DFT results

## Ag2PbBiF8 [P-1]
r2SCAN meta-GGA results
magnetic moment per atom: 0.08 μB/atom

## Fr<sub>2</sub>ZnF<sub>5</sub> [P4/mmm], +2% strain applied along the [110] axis
r2SCAN meta-GGA results
lowest q = 0 optical phonon frequency ν<sub>opt</sub> (minus sign if imaginary): 42.61 cm⁻¹

## TaO2 [I41/a], electrons
r2SCAN with spin–orbit coupling results
remark: The undoped crystal's own electrons and holes change the coefficient by 10 μV/K or more up to 10¹⁹ per cm³ at 600 K and up to 10²⁰ at 900 K, and the second set's often at heavier doping and lower temperature too. Those values hang on the gap, and on giving electrons and holes the same relaxation time. r2SCAN usually makes a gap too narrow. HSE06 gives these bands a gap of 1.07 eV
(S²σ/τ)_max at T = 300 K: 9.9 ×10¹⁰ W/(m K² s)
(S²σ/τ)_max at T = 600 K: 32 ×10¹⁰ W/(m K² s)
(S²σ/τ)_max at T = 900 K: 56 ×10¹⁰ W/(m K² s)

## Cs2KNbTe4 [I-42m]
HSE06 hybrid DFT results
calculated direct band gap: 1.81 eV
calculated band gap with SOC: 1.65 eV
calculated smallest direct gap including spin–orbit coupling (SOC): 1.65 eV

## cubic spinel CdCr<sub>2</sub>O<sub>4</sub>
r2SCAN+U shifted to the HSE06 gap results
absorption threshold for vertical transitions at α = 10 μm⁻¹: 4.39 eV
absorption coefficient at 589 nm from direct transitions: 0.00 per μm
maximum theoretical PV efficiency for a 0.5-micrometer-thick absorber (direct absorption only): 0.0 %

## Pt(001) on a Hf-ended SrHfO<sub>3</sub>(101) substrate
r2SCAN+rVV10 results
remark: this method failed a lab check: a work of adhesion's change between two substrates
reversible work per unit area to separate the interface into two free surfaces: 1.84 J m⁻²
effective work of adhesion min(W<sub>sep</sub>, 2γ_metal): 1.84 J m⁻²
contact angle: 105 deg

## HfMnGe [I4/mmm]
r2SCAN with spin–orbit coupling results
magnetic anisotropy constant K: 2.80 MJ/m³
MAE: 0.88 meV per magnetic atom

## YMoGe [P4/nmm]
rMS-RPBEl results
calculated band gap E<sub>g</sub>: 0.00 eV

## Cs<sub>2</sub>KTl<sub>3</sub>F<sub>6</sub> [C2/m]
r2SCAN shifted to the HSE06 gap results
refractive index in the long-wavelength limit: 1.74
electronic dielectric constant: 3.02
index of refraction at 589 nm: 1.78
long-wavelength birefringence: 0.018
refractive-index anisotropy at 589 nm: 0.024
Abbe no.: 28

## Cu<sub>4</sub>SnP<sub>10</sub> [R3m], electron carriers
HSE06 with spin–orbit coupling results
Seebeck coefficient S at T = 600 K and doping concentration 1e+18 cm⁻³: -482 μV K⁻¹
Seebeck coefficient S at T = 600 K and doping concentration 1e+19 cm⁻³: -299 μV K⁻¹
Seebeck coefficient S at T = 600 K and doping concentration 1e+20 cm⁻³: -159 μV K⁻¹
Seebeck coefficient S at T = 600 K and doping concentration 1e+21 cm⁻³: -65 μV K⁻¹

## V<sub>4</sub>Pt [R-3m]
AM05 results
mean atomic volume: 13.2 Å³/atom

## Ba<sub>2</sub>MgB<sub>6</sub>O<sub>12</sub> [R-3]
GW (G0W0 from r2SCAN) results
calculated direct band gap: 8.91 eV
VBM quasiparticle weight Z: 0.80
spectral weight of the quasiparticle peak at the CBM: 0.87
calculated band gap with SOC: 8.55 eV
calculated smallest direct gap including spin–orbit coupling (SOC): 8.91 eV
observed: optical gap 6.97 eV (single crystal, UV transmission cut-off)